{"compound": "SiO2", "space_group": "P212121", "method": "HSE06+BSE", "binding energy of the lowest direct exciton [eV]": 1.276, "refractive index at 589 nm with excitons": 1.557, "expt.": "SiO2 (amorphous, fused silica glass): refractive index = 1.458 (at 589 nm); SiO2 (α-quartz, P3121): exciton binding energy = 0.6 eV (single crystal, approximate, absorption edge minus first exciton peak)"}
{"compound": "K4La3PrSe8", "space_group": "R-3m", "method": "r2SCAN+rVV10", "mean electron effective mass [m_e]": 0.70}
{"compound": "W3NiP4", "space_group": "Pm", "method": "DFT-r2SCAN", "electrons per atom (filled shells, W 5d)": 5.2, "band centre from the Fermi level (filled shells, W 5d) [eV]": -3.46, "electrons per atom (filled shells, Ni 3d)": 8.8, "band centre from the Fermi level (filled shells, Ni 3d) [eV]": -2.44, "electrons per atom (filled shells, P 3p)": 3.5, "band centre from the Fermi level (filled shells, P 3p) [eV]": -4.94}
{"compound": "IrAgZn2", "space_group": "P4/mmm", "method": "DFT-r2SCAN", "formation energy [eV/atom]": -0.17}
{"compound": "scheelite-type ScVO4", "space_group": "I41/a", "method": "r2SCAN+D3(BJ)", "calculated band gap [eV]": 2.78, "expt.": "ScVO4 (I41/amd): optical gap = 3.49 eV (77 K, lowest band of the luminescence excitation spectrum)"}
{"compound": "Y2Co2Te", "space_group": "P6_3/mmc", "method": "DFT-r2SCAN", "calculated band gap with spin-orbit coupling [eV]": 0.00}
{"compound": "NiPd2Cu3", "space_group": "P-1", "method": "DFT-r2SCAN", "formation energy [eV/atom]": -0.03}
{"compound": "Zr2PdGa", "space_group": "Amm2", "method": "DFT-r2SCAN", "nearest neighbours (Pd–Ga) [Å]": 2.67, "nearest neighbours (Zr–Ga) [Å]": 2.82}
{"compound": "La2O3(0001) [P-3m1] on CaMg2As2(0001) [P-3m1]", "method": "r2SCAN+rVV10", "work of separation [J/m²]": 0.915, "shortest distance across [Å]": 2.03, "interface dipole [eV]": 0.0508}
{"compound": "SrCaMg2F8", "space_group": "I-4", "method": "r2SCAN shifted to the HSE06 gap", "refractive index at long wavelengths": 1.42, "electronic permittivity": 2.02, "refractive index at 589 nm": 1.43, "birefringence at long wavelengths": 0.001, "birefringence at 589 nm": 0.001, "Abbe number": 110}
{"compound": "MgBe2N2", "space_group": "P-3m1", "method": "DFT-PBEsol", "bulk modulus [GPa]": 191}
{"compound": "InAl5", "space_group": "C2/m", "method": "DFT-r2SCAN", "colour CIELAB (L*)": 96, "colour CIELAB (a*)": 0.00, "colour CIELAB (b*)": 0.00, "colour CIELAB (C*)": 1}
{"compound": "GaSb-I", "system": "on the r2SCAN+rVV10 structure", "method": "r2SCAN+rVV10 with independent particles and G0W0's gap", "remark": "at long wavelengths", "refractive index": 3.68, "birefringence": 0.000, "expt.": "refractive index = 3.92 (at the band-gap energy)"}
{"compound": "TaNb2MoS8", "space_group": "P-6m2", "method": "r2SCAN+rVV10", "remark": "doubtful: it includes the strain energy of another functional's geometry", "formation energy [eV/atom]": -1.18}
{"compound": "LaAlGe", "space_group": "I4_1md", "system": "isolated Hf impurity", "method": "DFT-r2SCAN", "remark": "it replaces La", "heat of solution at saturation [eV]": 1.78, "change of volume [Å³ per solute atom]": -17.0}
{"compound": "FeVAsO6", "space_group": "P4_2nm", "method": "r2SCAN+U", "formation energy [eV/atom]": -1.85}